Simulation summary

HgCuAgGeTe₄ in No. 82 / DFT-HSE06 / theoretical smallest direct gap 0.272 eV
(201̄) VGd₄O₄Se₃ surface in No. 10 / DFT-r2SCAN / surface energy σ 0.85 J m-2
ZrCoSi in Pnma / PET-OMAD-S (machine-learned potential) / atomic volume 14.4 Å3/atom
TlCuGeS₄ in No. 82, with the lattice vectors of CuInGeS₄ / DFT-PBEsol (remark: doubtful) / ⟨ε∞⟩ 10.62 / long-wavelength refractive index n∞ averaged over polarisation directions 3.259
Cu₄Sr₂GeSb₃ in No. 115 / DFT-r2SCAN / number of electrons in occupied 5s states per Sb atom 1.7 / DOS-weighted average of E − EF over occupied Sb 5s states -9.73 eV / number of electrons in occupied 5p states per Sb atom 4.2 / DOS-weighted average of E − EF over occupied Sb 5p states -3.10 eV
Al₂ZnCo₃ in No. 123 / DFT-r2SCAN / unscreened Drude plasma frequency ħω_p 3.95 eV / smallest eigenvalue of the unscreened plasma frequency tensor 3.41 eV / lowest bulk plasmon energy 18.32 eV / plasmonic FOM (−Re ε/Im ε) at 633 nm 0.02 / solar-weighted absorptance of an optically thick sample 46 % / luminous transmittance of a 10 nm thick film 28 %
B2 RuV, biaxially strained by +1.5% in the (110) plane / r2SCAN+rVV10 / density of states within about 0.2 eV of the Fermi energy 1.566 states/eV per atom / mean carrier speed at the Fermi energy 3.085 10⁵ m/s / strain energy 6.810 meV per atom / mean biaxial stress (tension positive) 5.620 GPa
Nb₂TiGe₆ in No. 21 / DFT-r2SCAN / number of electrons in occupied 3d states per Ti atom 3.0 / DOS-weighted average of E − EF over occupied Ti 3d states -1.85 eV / number of electrons in occupied 4d states per Nb atom 4.5 / DOS-weighted average of E − EF over occupied Nb 4d states -2.57 eV / number of electrons in occupied 4s states per Ge atom 1.4 / DOS-weighted average of E − EF over occupied Ge 4s states -8.70 eV
C₆H₄BO₂Br in No. 15 / DFT-HSE06 / theoretical bandgap energy 4.55 eV
powellite (calcium molybdenum oxide), biaxially strained by -0.8% in the (100) plane / DFT-r2SCAN / strain energy 0.930 meV per atom / mean biaxial stress (tension positive) -1.136 GPa
Pb₂PoS in No. 166 / r2SCAN+rVV10 / mass density 8.81 g cm⁻³ / decomposition energy (negative if stable) 39 meV per atom / atomisation energy per atom 3.40 eV/atom
4H-SiC in P63mc, interstitial Li / r2SCAN with HSE06 band edges / (+/0) level's depth below the conduction band minimum 0.05 eV
NdHg(100) (Pm3̄m)/ZnGa₂O₄(100) (Fd3̄m) Schottky contact / r2SCAN+rVV10 with HSE06 band edges (remark: this method failed a lab check: a barrier's change between two metals on one substrate; 4f levels left out) / barrier height ΦBn 0.234 eV / barrier height ΦBp 4.18 eV
CdZnMgSe₂Te in No. 8 / HISS / directional harmonic mean hole mass ⟨1/mh*⟩⁻¹ 0.438 m₀ / MgZn₂Se₂Te–MgCd₂Se₂Te mixing energy (P3m1 endmembers as reference) 0.980 meV per atom
AISe in No. 160 / DFT-r2SCAN / atomic volume 28.3 Å3/atom; vs lab value: AgInSe2 (I-42d): volume 27.00 Å³/atom (diffraction)
C17H11AuClN5Pt in Cmc21 / r2SCAN+rVV10 / E_hull 295 meV per atom / atomisation energy per atom 5.26 eV/atom / mass density 2.86 g cm⁻³ / DFT+SOC formation energy 0.077 eV/atom
Ru₄LaSb₁₂ in No. 204, Mn at infinite dilution / DFT-r2SCAN (remark: it replaces Ru) / enthalpy of solution at saturation -0.32 eV / solute-induced volume change 5.1 Å³ per solute atom / impurity magnetic moment 3.3 Bohr magnetons
WZn₂O₄ in No. 15, V_O, 8f site at (0.15, 0.29, 0.68) / r2SCAN with HSE06 band edges / ZPL for capture of a valence-band hole (initial charge state -1) 1.08 eV / reorganisation energy λ for hole capture by a centre of charge -1 0.66 eV / avg. phonon energy (h⁺ capture at q = -1) 41 meV / classical hole capture barrier (q = -1) 0.06 eV
CrCoO₃ in No. 148 / DFT-r2SCAN / atomic volume 9.0 Å3/atom
MnNi12Sb3 in P4/mmm / DFT-r2SCAN / incompressibility 185 GPa
Bi₂Ba₃O₆ in No. 2 / DFT-r2SCAN / band center of the strongest IR absorption 529 cm-1 / intensity of the strongest infrared line 751 km/mol / combined IR intensity of all vibrational modes 6905 km/mol / largest ωLO among the polar modes 639 cm-1
Ga₄HgP₄Se in No. 160 / DFT-r2SCAN / atomic volume 21.7 Å3/atom
Zn₄Co in No. 139 / DFT-r2SCAN / enthalpy of formation 0.02 eV/atom
double perovskite MoZnBa₂O₆, Li_Zn / r2SCAN with HSE06 band edges / number of unpaired electrons in the +2 charge state 1 / number of unpaired electrons in the +1 charge state 0.00 / number of unpaired electrons in the -1 charge state 0.00
RbCaNbS4 in P21/m / r2SCAN+rVV10 / theoretical smallest direct gap 2.41 eV
(101̄0) SnGa₂Co₂ surface in No. 164, CoGa termination above CoGa / DFT-r2SCAN / WF 4.43 eV
NbSeS in No. 187 / r2SCAN+rVV10 / shortest Nb–S distance 2.50 Å / shortest Nb–Se distance 2.59 Å
DyTlP₂Se₆ in No. 4 / r2SCAN+rVV10 / incompressibility 30 GPa
TaHfTeSSe₂ in No. 12, biaxially strained by -1.6% in the (010) plane / r2SCAN+D3(BJ) / longest Te bond length in the first coordination shell 2.803 Å / out-of-plane strain ε⊥ for the (010) orientation 0.402 %
Al₁₆Pt₇Ti₆ in No. 225, Ni_Pt (site 1 of 2), 1 out of 7 / SCAN (remark: doubtful: it includes the strain energy of another functional's geometry) / energy of substitution 1.67 eV
kalsilite (AlKSiO₄) in No. 173 / DFT-HSE06 / theoretical smallest direct gap 6.43 eV
Ag₂MgTeSe₄ in No. 74, In_Mg, 1 out of 4 / DFT (LDA) (remark: doubtful: it includes the strain energy of another functional's geometry) / energy of substitution 1.02 eV